Computed values

NiTi2Te4 in C2/m / vdW-DF-C09 / calculated band gap 0.0 eV
CuMnP2Se6 in C2 / r2SCAN+rVV10 / calculated band gap 0.0 eV
MnMoSe4 in Cm / HSE06 / calculated band gap 0.2 eV
CdO in Fm-3m, (001) biaxial strain, ε = +1% / vdW-DF3-opt1 / calculated band gap 0.0 eV; vs experimental value: CdO (Fm-3m): optical gap = 2.29 eV (polycrystal, direct, Burstein-shifted, electron concentration 0.9 to 1.6e20 cm-3, photocurrent quantum yield spectra)
CaPtAu2 in P4/mmm / HSE06 / calculated band gap 0.0 eV
AcBO3 in Pnma / HSE06 / calculated band gap 6.7 eV
SiBi4Te7 in P-3m1, (0001) biaxial strain, ε = -0.75% / HSE06 / calculated band gap 1.0 eV
BeAl2SiO6 in Pnma / HSE06 / calculated band gap 7.9 eV
CaCd in Pnma, on the lattice of CaZn / HSE06 / calculated band gap 0.0 eV
Cs3CrF7 in Pbam / HSE06 / calculated band gap 2.6 eV
BaZrN2 in P4/nmm / HSE06 / calculated band gap 2.1 eV; vs experimental value: band gap = 1.97 eV (polycrystal, optical absorption edge)
Li4FeSi2O7 in Cc / HSE06 / calculated band gap 3.9 eV